intermetallic CaMgAg4Al2 [R-3m] / r²SCAN / L*: 86 / redness (a*): 2 / CIELAB b*: 13 / chroma in the CIE L*a*b* colour space: 13
Cu2TiS3 (copper titanium sulfide) [P2_1/m] / r2SCAN+rVV10 / effective hole mass parallel to b: 0.46 m₀ / hole mass m_h at 6 degrees from [101]: 17 m₀ / m_h at 24° to [100]: 36 m₀
intermetallic K2NaBi [F-43m] / PBE0-1/3 / computed lowest direct bandgap: 1.585 eV
amorphous Al2SiO5, O vacancy, mean over sites / HSE06 (remark: this method failed its lab check; a learned potential made the glass; HSE06 spreads holes too much in silica) / Anderson effective correlation energy U for the +1 charge state: -1.56 eV / Anderson effective correlation energy U for the 0 charge state: 2.81 eV / Anderson effective correlation energy U for the -1 charge state: -0.22 eV
TiSi3C4 [P-4m2] / GLLB-SC / orientationally averaged effective hole mass (harmonic average): 0.659 m₀
CsLi2(OH)3 [P2_1/m] / r²SCAN / elastic tensor component C44: 17.1 GPa / elastic tensor component C55: 14.9 GPa / elastic tensor component C66: 18.3 GPa / elastic tensor component C15: 8.2 GPa / elastic tensor component C25: -0.6 GPa / elastic tensor component C35: -0.4 GPa
K3Nd2AcTe6 [C2/m] / r2SCAN+rVV10 shifted to the HSE06 gap / static index of refraction (electronic only): 2.45 / high-frequency dielectric constant ε_∞: 6.00 / n(589 nm): 2.74 / birefringence in the long-wavelength limit: 0.156 / Δn(589 nm): 0.271 / E_onset (direct absorption, α = 1/μm): 2.71 eV
BaSr3Sb2O [I4mm] / r2SCAN+rVV10 / CBM effective mass: 0.25 m₀
C6H24Ba2N2NiO24 [P-1] / r2SCAN+U+rVV10 / energy above hull (E_hull): 180 meV/atom / ρ: 2.53 g/cm^3
BaPdPuSe3 [Cmcm] / r2SCAN+rVV10 / D(E_F) with spin-orbit interaction: 0.31 per eV per atom
Sr2YTaO6 (strontium yttrium tantalum oxide) [I4/m] / HSE06 / computed smallest valence-to-conduction band separation at the same k-point: 5.51 eV [observed: Sr2YTaO6 (P21/c): optical gap 4.7 eV (at room temperature, from the onset of optical absorption)]
LaBS3 [Pna2_1] / r²SCAN / mean atoms-in-molecules (AIM) charge on La: 1.98 e / mean atoms-in-molecules (AIM) charge on B: 1.76 e / mean atoms-in-molecules (AIM) charge on S: -1.25 e
Sn2B2O5 [P1], CB electrons / r2SCAN + spin-orbit coupling / Seebeck coefficient (1e+18 cm⁻³ doping, 900 K): -686 μV/K / Seebeck coefficient (1e+19 cm⁻³ doping, 900 K): -488 μV/K / Seebeck coefficient (1e+20 cm⁻³ doping, 900 K): -292 μV/K / Seebeck coefficient (1e+21 cm⁻³ doping, 900 K): -106 μV/K
CsAgPb2Cl7 (cesium silver lead chloride) [I-4m2] / r2SCAN+rVV10 / principal EFG component V_zz at the Pb site: 3.92 ×10²¹ V/m² / asymmetry parameter η of the Pb EFG tensor: 0.90
C4Br6 [C2/m] / HSE06+BSE / electron–hole binding energy of the lowest direct excitonic state: 1.849 eV / excitation energy of the lowest-lying bright excitonic state: 3.637 eV / refractive index n at 589 nm with electron-hole interaction: 1.907
PtIrSe4 [P2/m] / r2SCAN+rVV10 / real part of the dielectric function at 633 nm: 7.0 / ε_2 at 633 nm: 15